According to HSE06, Ta2NbN3 (P-62c) has a cell volume per atom of 11.3 Å^3/atom. According to HSEsol, NbCoCu4 (F-43m) (+1.5% (001) biaxial strain) has a cell volume per atom of 12.2 Å^3/atom. At the r2SCAN level, ordered Cs1.5K0.5ReN3 (Cm) shows a cell volume per atom of 23.0 Å^3/atom. According to r²SCAN+rVV10, KLuBeTe3 (Cmcm) has a cell volume per atom of 30.5 Å^3/atom. At the r²SCANh level, Mg8Zn7SnSi16As32 (I-4) shows a cell volume per atom of 22.7 Å^3/atom. According to r²SCAN+D3(BJ), SnS2 (tin(IV) sulfide) (R-3m) (P = 2 GPa) has a cell volume per atom of 21.7 Å^3/atom. At the rSCAN level, ordered Ta3Al0.5Ga0.5 (Amm2) (1:1 superlattice) shows a cell volume per atom of 17.2 Å^3/atom. At the r²SCAN+rVV10 level, Rb2OsO3 (P63/m) shows a cell volume per atom of 23.5 Å^3/atom. According to PET-MAD-S 1.6 (machine-learned potential), W2S5O (C2/m) (remark: doubtful: it relaxed to a cell whose proportions differ from the given one's by over 8%) has a cell volume per atom of 25.5 Å^3/atom. According to HSE06, Zn2GeSiBiSb3 (P1) has a cell volume per atom of 28.8 Å^3/atom. At the r2SCAN level, trirutile-type nickel(II) antimonate shows a cell volume per atom of 11.1 Å^3/atom. According to r2SCAN, Pd4Ag5 (I4/mmm) has a cell volume per atom of 16.1 Å^3/atom. According to PBEsol, Ru2CuAl3 (P4/mmm) has a cell volume per atom of 13.1 Å^3/atom. According to PET-OMat-S (machine-learned potential), SrMnGe (P4/nmm) has a cell volume per atom of 24.4 Å^3/atom. Measurements on it find a volume of 24.26 Å³/atom (diffraction). According to HSE06, SnTe7S8O32 (P1) has a cell volume per atom of 15.3 Å^3/atom. According to r2SCAN, MoRu6 (C2/m) (-1.6% (001) biaxial strain) has a cell volume per atom of 13.7 Å^3/atom. At the PBEsol level, MgSc2Al (Fm-3m) shows a cell volume per atom of 20.3 Å^3/atom. According to r2SCAN, Sr2RhCu3Ga4 (P-4m2) has a cell volume per atom of 18.8 Å^3/atom. At the optB88-vdW level, Ag5Li3 (P4/mmm) (+0.5% (110) biaxial strain) shows a cell volume per atom of 17.7 Å^3/atom. According to PBEsol, Pb3SnO6 (R-3) (+2% axial strain in the [11-20] direction) has a cell volume per atom of 14.5 Å^3/atom. At the r2SCAN level, iron triantimonide skutterudite shows a cell volume per atom of 24.3 Å^3/atom. At the MACE-MPA-0 (machine-learned potential) level, WMnMoAl (F-43m) shows a cell volume per atom of 14.4 Å^3/atom. According to PBEsol, ZrNiCuSi2 (I-4m2) (+1.2% axial strain in the [100] direction) has a cell volume per atom of 13.7 Å^3/atom. At the r2SCAN level, LaIrAl6 (P4/mmm) shows a cell volume per atom of 19.4 Å^3/atom.